compound  symmetry  case  functional  remark  result  experiment
MgMoF6  R-3  -  HSE06  -  density of states within about 0.4 eV of the Fermi energy 0.000 states/eV per atom; largest atomic spin magnetic moment 1.289 μ_B  -
I1 Nd3 S8 Si2  C2/c  300 K  r2SCAN  -  κ<sub>L</sub> along a 0.89 W/mK; κ<sub>ph</sub> ∥ b 1.0 W/mK; phonon thermal conductivity parallel to c 1.1 W/mK  -
B1 La1 Ni3  Imma  -  r2SCAN  -  R(450 nm) 51 %; R(550 nm) 59 %; R(633 nm) 62 %; R(650 nm) 62 %  -
O15 Pd4 Sr7  Pc  -  r2SCAN  -  atomic volume 14.1 Å3/atom  -
Ba1 Cu1 O7 P2  P-1  600 K  r2SCAN  -  percentage ratio of third-order to harmonic forces under classical thermal sampling 19; Γ<sub>4ph</sub> as a percentage of Γ<sub>total</sub> for heat-carrying phonons 27; Wigner coherence term as a percentage of total κ<sub>L</sub> 33  -
Ga<sub>0.875</sub>Al<sub>0.125</sub>N/Ga<sub>0.4375</sub>Al<sub>0.5625</sub>N heterostructure on GaN(10−10)  -  -  HSE06+SOC  -  conduction band step from Ga0.875Al0.125N to Ga0.4375Al0.5625N 0.433 eV; theoretical energy gap of Ga0.875Al0.125N 3.418 eV; theoretical energy gap of Ga0.4375Al0.5625N 4.117 eV  -
SrLaO2Br  Cmcm  -  r2SCAN  -  EFG V<sub>zz</sub> (Br) -4.57 ×10²¹ V/m²; Br quadrupolar asymmetry parameter η<sub>Q</sub> 0.04; magnitude of C<sub>Q</sub>(Br) 34.1 MHz; highest-frequency Br NQR line 17.0 MHz  -
Fe5 V3 Zn2  I4/mmm  -  r2SCAN  -  atomic volume 13.8 Å3/atom  -
HfNb4In  Cmmm  -  r2SCAN  -  magnitude of C<sub>Q</sub>(In) 69.3 MHz; highest-frequency In NQR line 10.8 MHz  -
cubic CaZrF<sub>6</sub>  -  -  r2SCAN  -  shear elastic modulus 24.2 GPa; Young's modulus 64.2 GPa; Poisson's ratio 0.33; volumetric mass density 2.62 g cm⁻³; bulk modulus 61.2 GPa; Ranganathan–Ostoja-Starzewski anisotropy index 8.5  bulk modulus = 37 GPa (300 K)
Ba1 Cu1 Sc1 Se1 Te2  Cmcm  H in an interstitial position (H<sub>i</sub>)  r2SCAN+rVV10 with HSE06 band edges  further charges may be stable  (+/-) charge transition level above the VBM 0.64 eV; (+/-) charge transition level below the CBM 0.38 eV  -
InRh3Te2S3  P212121  neutral Te vacancy  r2SCAN+rVV10  -  total magnetic moment change ΔM upon vacancy formation 0.00 μ_B  -
C1 Ge5 Si10  P3m1  (0001) biaxial strain, ε = -1%  r2SCAN  -  (0001) out-of-plane strain 0.304 %  -
Cu2Ga2Te3S  C2  holes  HSE06+SOC  -  highest power factor normalised by the relaxation time at room temperature with a Seebeck coefficient of magnitude no less than 100 microvolts per K 5.6 ×10¹⁰ W/(m K² s); highest power factor normalised by the relaxation time at 600 K with a Seebeck coefficient of magnitude no less than 100 microvolts per K 21 ×10¹⁰ W/(m K² s)  -
In3 Mn1 O6  R-3  -  r2SCAN+U shifted to the HSE06 gap  -  theoretical absorption onset energy minus bandgap 0.23 eV; lowest photon energy with direct absorption coefficient α<sub>dir</sub> ≥ 10 μm⁻¹ 1.57 eV; direct contribution to the absorption coefficient at 589 nm 0.20 per μm; ideal solar cell efficiency for a 0.5 μm thick absorber with direct absorption only 17.3 %  -
Mg3 Pd12 W1  P4/mmm  -  EAM (force field)  -  lowest optical phonon frequency at Γ (imaginary shown as negative) 40.25 1/cm  -
Ce1 Cu3 F12 Rb2  R-3m  -  r2SCAN+U  -  number of electrons in occupied 4p states per Rb atom 6.0; occupied Rb 4p band center relative to the valence band maximum -8.33 eV; number of electrons in occupied 5d states per Ce atom 1.1; occupied Ce 5d band center relative to the valence band maximum -3.52 eV; number of electrons in occupied 4f states per Ce atom 0.8; occupied Ce 4f band center relative to the valence band maximum -2.29 eV  -
Ag2GaAlO4  I-4  -  r2SCAN  -  heat of formation -1.71 eV/atom  -
half-Heusler MnPtSn  -  -  r2SCAN  -  avg. Bader vol. (Mn) 13.3 Å3; avg. Bader vol. (Pt) 25.5 Å3; avg. Bader vol. (Sn) 21.0 Å3  -
hexagonal Mn<sub>3</sub>Sn  -  -  PBEsol+DMFT at 600 K with a fixed double counting, paramagnetic  -  theoretical paramagnetic-phase band gap from dynamical mean-field theory 0.0 eV; maximum DMFT instantaneous local moment √⟨m_z²⟩ 3.62 μ_B; largest long-time local moment (z component, paramagnetic DMFT) 3.50 μ_B  band gap = 0 eV (a metal, no gap)
chalcopyrite MgSiAs<sub>2</sub>  I-42d  substitutional Ni impurity at the Mg site (Ni<sub>Mg</sub>)  r2SCAN with HSE06 band edges  -  zero-phonon line for hole capture in charge state -1 1.06 eV; reorganization energy for hole capture by the q = -1 defect 0.18 eV; mean energy of the phonons coupled to hole capture by a centre of charge -1 26 meV; Huang–Rhys factor S (lower bound, hole capture, q = -1) 7.0; classical NMP hole-capture barrier (initial charge state -1) 1.09 eV; photoluminescence peak energy for radiative recombination of a valence-band hole with the defect in charge state -1 0.88 eV  -
Br4 Li1 Tl1  I-4  -  r2SCAN+rVV10  -  K<sub>0</sub> 12 GPa  -
Mg2Cd4S3Se3  P3m1  -1% biaxial strain in the (0001) plane  LDA  doubtful: the cell may not be fully relaxed  theoretical minimum direct band gap 0.896 eV  -
ZrCoNi2P  Pmma  -  r2SCAN+rVV10  -  volumetric mass density 7.63 g cm⁻³; energy relative to competing phases 78 meV atom⁻¹; cohesive energy 5.57 eV/atom; electronic DOS g(E<sub>F</sub>) 0.72 per eV per atom  -
Ge1 In2  Fm-3m  -  LDA  -  heat of formation 0.11 eV/atom  -
HfZrNb2N4  P3m1  -  rev-vdW-DF2  -  density of states within about 0.2 eV of the Fermi energy 0.346 states/eV per atom  -
Al3 Ga1 N4  Cm  valence-band holes  HSE06+SOC  -  (S²σ/τ)_max at room temperature 13 ×10¹⁰ W/(m K² s); (S²σ/τ)_max at T = 600 K 39 ×10¹⁰ W/(m K² s); (S²σ/τ)_max at T = 900 K 65 ×10¹⁰ W/(m K² s)  -
Ta5W4Ir  P4/mmm  -  r2SCAN  -  theoretical bandgap energy 0.00 eV  -
amorphous La2O3  -  interstitial N, mean over sites  HSE06  this method failed its lab check; a learned potential made the glass  (+/0) charge transition level above the VBM 2.11 eV; (+/0) charge transition level below the CBM 2.68 eV; (0/-) charge transition level above the VBM 2.36 eV; (0/-) charge transition level below the CBM 2.43 eV; (-/2-) charge transition level above the VBM 3.15 eV; (-/2-) charge transition level below the CBM 1.64 eV  -
La2GdO4  P-3m1  (01-12) surface  r2SCAN  -  surface energy per unit area 0.82 J/m²  -
Ca2 Na2 O10 Ta3  I4/mmm  -  r2SCAN  -  bare Drude plasma energy 2.56 eV; minimum Drude plasma frequency over polarization directions 0.02 eV; ħω of the lowest plasmon 1.65 eV; optical transparency window width ΔE above the plasmon 3.38 eV; solar absorptance α<sub>s</sub> (opaque) 72 %; fraction of daylight transmitted by a 10-nm-thick film 96 %  -
Ag2 As1 O6 V1  P-1  H in an interstitial position (H<sub>i</sub>)  r2SCAN with HSE06 band edges  -  number of unpaired electrons in the +1 charge state 0.00; number of unpaired electrons in the 0 charge state 1  -